Calculated properties

Crystal & Space group & Case & Method & Result & expt. \\
\hline
YF3 & P-3c1 & - & r²SCAN shifted to the HSE06 gap & refractive index in the long-wavelength limit 1.59; ε_∞ 2.52; n(589 nm) 1.60; Δn(λ → ∞) 0.008; birefringence (λ = 589 nm) 0.009; Abbe no. 99 & YF3 (Pnma): refractive index = 1.46 (at 2500 nm), electronic permittivity = 2.397 (along b, 295 K, polarized infrared reflectance) \\
BiMn2O6 & P-31m & - & r²SCAN+U & logarithmic volume derivative of the magnetic moment 0.39; modulus of hydrostatic compression 173 GPa & - \\
La4Pd3Bi8 & P-4m2 & - & r²SCAN+rVV10 & La 5d projected DOS at the Fermi level (states/eV per La atom) 0.59; La 4f projected DOS at the Fermi level (states/eV per La atom) 0.13; Pd 4d projected DOS at the Fermi level (states/eV per Pd atom) 0.48; Bi 6s projected DOS at the Fermi level (states/eV per Bi atom) 0.022; Bi 6p projected DOS at the Fermi level (states/eV per Bi atom) 0.60 & - \\
Y3Pt2Zn9 & Immm & - & r²SCAN & L* 81; a* (CIELAB colour) 2; CIE b* 6; CIELAB chroma C* 6 & - \\
CoAlOsO6 & P-31c & - & r²SCAN+U & mean atoms-in-molecules (AIM) charge on Co 1.54 e; mean atoms-in-molecules (AIM) charge on Al 2.59 e; mean atoms-in-molecules (AIM) charge on Os 2.70 e; mean atoms-in-molecules (AIM) charge on O -1.14 e & - \\
As2Te0.333Se2.667 & C2/m & random substitutional alloy & HSE & calculated band gap including spin-orbit coupling 0.98 eV; calculated E_g (direct) 1.08 eV; calculated band gap bowing parameter 0.39 eV & - \\
SrIr4In2Ge4 & I-42m & - & r²SCAN & E(VB) − E(VB−1) 0.42 eV & - \\
Ca2Pt4CuGa3 & P-4m2 & - & r²SCAN & Ca 3d projected DOS at the Fermi level (states/eV per Ca atom) 0.27; Pt 5d projected DOS at the Fermi level (states/eV per Pt atom) 0.21; Cu 3d projected DOS at the Fermi level (states/eV per Cu atom) 0.14; Ga 4s projected DOS at the Fermi level (states/eV per Ga atom) 0.093; Ga 4p projected DOS at the Fermi level (states/eV per Ga atom) 0.41 & - \\